Calculated properties

According to r²SCAN, DyCuAs2 in P4/nmm has a volume per atom of 18.6 Å^3/atom. In experiments on it, the volume is 18.57 Å³/atom (295 K, diffraction).

At the MS-B86bl level, TaNb2Si2 in P4/mbm shows a volume per atom of 15.7 Å^3/atom.

According to r2SCAN+rVV10, SrSn2O5 in Pbam has a volume per atom of 13.8 Å^3/atom.

At the r2SCAN+rVV10 level, Fr2KAs in P6_3/mmc shows a volume per atom of 45.3 Å^3/atom.

At the r²SCAN level, Sr2MoO5 in P1 shows a volume per atom of 16.4 Å^3/atom.

According to SCAN, W3Rh in Pm-3m has a volume per atom of 15.0 Å^3/atom.

At the r2SCAN+D4 level, RbPSe6 in Pca21 shows a volume per atom of 29.9 Å^3/atom. Experimentally, it has a volume of 28.92 Å³/atom (293 K, diffraction).

At the N12 level, HfWSn in I4/mmm shows a volume per atom of 19.6 Å^3/atom.